Simulation summary

Nb₃Al in #71; r2SCAN; volume 17.6 Å3/atom
NaCa₂LaS₄ in #65; r2SCAN+rVV10; volume 23.9 Å3/atom
NaAuF₄ in #124; r2SCAN; volume 14.4 Å3/atom [measured: NaAuF4 (I4/mcm): volume 13.90 Å³/atom (diffraction)]
TiSiC2 in P-4m2, -3% biaxial strain in the (110) plane; PBE; volume 11.5 Å3/atom
cubic Laves phase Au₂Bi; r2SCAN; volume 21.6 Å3/atom [measured: volume 20.87 Å³/atom (diffraction)]
Li₂MgF₄ in #91; r2SCAN; volume 10.0 Å3/atom
Hg3W7As2S12 in P-6; HSE06; volume 35.2 Å3/atom
NaRu₂P₂ in #139; r2SCAN; volume 15.5 Å3/atom
CuRu3 in P-6m2; LDA; volume 12.8 Å3/atom
CaIr in #221; r2SCAN; volume 19.4 Å3/atom
SnGeSi4 in I-4m2, +1.5% biaxial strain in the (001) plane; PBE; volume 23.6 Å3/atom
LiPtAl₂O₄ in #164; PBE; volume 9.5 Å3/atom
CsPbO(CO₃) in #8; r2SCAN+rVV10; volume 18.1 Å3/atom
BiTe₂ in #164; r2SCAN; volume 33.9 Å3/atom
chalcopyrite CuGaTe2 in I-42d; HSE06+D3; volume 26.2 Å3/atom
ScAlN₂ in #156, ε_biax = +2.4% in the (0001) plane; LDA; volume 11.7 Å3/atom